Laboratory data

composition, source, value [cm3/mol]
"Na3PS4 (P-421c, powder, 296 K): Activation volume for Na+ conduction in tetragonal Na3PS4 at 23 C, the slope dEa/dP of the activation energy with pressure (positive: compression raises the barrier and lowers the conductivity); pellet compressed in a die up to about 0.6 GPa, so not strictly hydrostatic", experimental, 1.78